First-principles data

We ran r2SCAN with HSE06 band edges on N on O's site in LuNbO4 in P2/c (site 4g at 0.26 0.44 0.98) (remark: further charges may be stable) and found that its E_ZPL (electron capture, initial charge 0) is 3.18 eV, its relaxation energy E_rel (electron capture, initial charge 0) is 1.18 eV, its mean energy of the phonons coupled to electron capture by a center of charge 0 is 57 meV, its lower limit of the Huang-Rhys parameter for electron capture at q = 0 is 20.6, its configuration-coordinate crossing-point barrier for electron capture by the 0 charge state is 0.85 eV and its luminescence band maximum for radiative capture of an electron by the defect with charge 0 is 2.00 eV.

When a cubic LuPd(110)/trigonal CaZn2P2(0001) stack is calculated with r2SCAN+rVV10, the shortest distance across the interface is 2.50 Å and the interfacial dipole is -0.61 eV.

We ran r²SCAN on ErAuPb in F-43m, no. 216 and found that its mean phonon frequency ⟨ω⟩ for Er atoms is 101 cm⁻¹, its mean phonon frequency ⟨ω⟩ for Au atoms is 93 cm⁻¹ and its mean phonon frequency ⟨ω⟩ for Pb atoms is 92 cm⁻¹.

We ran r2SCAN with HSE06 band edges on C-site Al in B2CS in I-42d, no. 122 and found that its (+/2+) double donor level above the valence band is 0.18 eV, its (+/2+) double donor level below the conduction band is 2.04 eV, its (0/+) donor level above the valence band is 0.77 eV, its (0/+) donor level below the conduction band is 1.45 eV, its (−/0) acceptor level above the valence band is 1.39 eV and its (−/0) acceptor level below the conduction band is 0.83 eV.

We ran DD-RSH-CAM on the Ta self-interstitial in magnesium tantalate (MgTa2O6) in Pbcn, no. 60 and found that its (2−/−) double acceptor level above the valence band is 6.04 eV, its (2−/−) double acceptor level below the conduction band is 1.10 eV, its (3−/2−) triple acceptor level above the valence band is 6.14 eV and its (3−/2−) triple acceptor level below the conduction band is 1.00 eV.

When MgPd2CuGa2 in P-3m1, no. 164 is calculated with r²SCAN, the mean net atomic charge of Mg from Bader analysis is 1.61 e, the mean net atomic charge of Pd from Bader analysis is -1.01 e, the mean net atomic charge of Cu from Bader analysis is -0.18 e and the mean net atomic charge of Ga from Bader analysis is 0.29 e.

When La6YTe8 in Fm-3m is calculated with r2SCAN+rVV10, the volume per atom is 35.4 Å³/atom.

When Mn2SiO3(OH)2·H2O in Pca21 is calculated with r2SCAN+U+rVV10, the magnetic moment is 0.00 Bohr magnetons per atom.

When TaSnSe2 in P-6m2, no. 187 is calculated with PBEsol, the volume per atom is 22.9 Å³/atom.

When La10Si3Sb3 in P-62m, no. 189 is calculated with r²SCAN, the 5d orbital population per La atom (occupied states) is 2.1, the occupied La 5d band center relative to the Fermi level is -1.71 eV, the 4f orbital population per La atom (occupied states) is 0.1, the occupied La 4f band center relative to the Fermi level is -1.42 eV, the 3p orbital population per Si atom (occupied states) is 3.0 and the occupied Si 3p band center relative to the Fermi level is -1.54 eV.

We ran r2SCAN+rVV10 on a pyrite-type PtAs2(110)/tetragonal CuInS2(101) stack and found that its work of interfacial separation is 0.932 J/m², its shortest distance across the interface is 2.38 Å and its interfacial dipole is -0.412 eV.

We ran r2SCAN+rVV10 on BiSbSe3 in Pnma, no. 62 and found that its band-gap shift per unit pressure is -32.4 meV/GPa, its calculated band gap volume deformation potential is 0.89 eV and its B is 27.4 GPa.

We ran r2SCAN+rVV10 on the Sn(100)/Si-terminated CoSi(111) (FeSi type) interface and found that its work of separation (WoS) is 2.13 J/m², its interfacial work of adhesion (bounded above by 2γ of the metal) is 1.19 J/m², its Young contact angle θ_Y is 0 degrees and its interfacial separation is 1.66 Å.

When cesium bismuth bromide (Cs3Bi2Br9) in P-3m1, no. 164 is calculated with r2SCAN+rVV10 (remark: without LO-TO splitting), the top zone-centre optical mode is 195 cm⁻¹. Experiment gives it a highest zone-centre phonon of 192 cm⁻¹ (trigonal (I), powder, 300 K, Raman).

We ran r²SCAN on Ca2AlSi2 in P4/mbm, no. 127 and found that its position of the reflectivity dip is 630 nm and its reflectance R(λ_dip) is 40 %.

When BaLa2Rh9 in R-3m, no. 166 is calculated with r²SCAN, the Im ε_inter at ħω = 3 eV is 15 and the Im ε_inter at ħω = 5 eV is 8.5.

When MgPd12Pt3 in P4/mmm, no. 123 is calculated with r²SCAN, the free-carrier plasma frequency is 4.37 eV, the root-mean-square Fermi velocity is 2.76 ×10⁵ m/s, the product of electrical resistivity ρ and carrier mean free path λ is 9.40 ×10⁻¹⁶ Ω m², the plasma frequency along the direction where it is lowest is 3.42 eV, the max. plasma freq. is 4.78 eV and the ρλ product along the best axis is 7.98 ×10⁻¹⁶ Ω m².

We ran HSE06 on the (100) surface plane of ordered Ta3W0.5Mo0.5 in I4/mmm, no. 139 (film 4.6 angstroms in thickness) (remark: doubtful: it includes the strain energy of another functional's geometry) and found that its surface formation energy is 2.88 J/m².

When Ta2Se3 in P21/m, no. 11 ((100) biaxial strain, ε = -2.4%) is calculated with MACE-MPA-0 (machine-learned potential), the lowest zone-centre optic mode frequency (negative when imaginary) is 67.83 cm⁻¹.

We ran r²SCAN on TiTa4Nb in P-3m1, no. 164 and found that its ΔH_f is 0.03 eV atom⁻¹.

We ran r2SCAN+rVV10 on PbSiTe3 in C2/m, no. 12 and found that its calculated direct band gap with SOC is 1.19 eV.

We ran r²SCAN on BaPdGe3 in I4mm, no. 107 and found that its square root of the c-axis mean-square displacement (MSD) of Ba at 298 K is 0.090 Å, its u_rms,⊥c(Ba, 298 K) is 0.089 Å, its square root of the c-axis mean-square displacement (MSD) of Pd at 298 K is 0.086 Å, its u_rms,⊥c(Pd, 298 K) is 0.085 Å, its square root of the c-axis mean-square displacement (MSD) of Ge at 298 K is 0.088 Å and its u_rms,⊥c(Ge, 298 K) is 0.098 Å.

When Sr2HfSe4 in Pbam is calculated with r²SCAN, the lowest zone-centre optic mode frequency (negative when imaginary) is 12.72 cm⁻¹, the mean phonon thermal conductivity κ_ph at a temperature of 300 K is 1.447 W/mK and the average κ_L at room temperature (isotopically pure) is 1.455 W/mK.

When D019 WCo3 ((0001) biaxial strain, ε = -3%) is calculated with r2SCAN+rVV10, the near-Fermi-level density of states (DOS, window half-width ≈ 0.2 eV) is 0.577 states/eV per atom, the spin polarisation of the electronic states near the Fermi level is 12.32 %, the largest single-site spin moment (m_max) is 0.718 μB, the E_strain is 45.85 meV per atom and the average in-plane stress (tensile positive) is -23.32 GPa.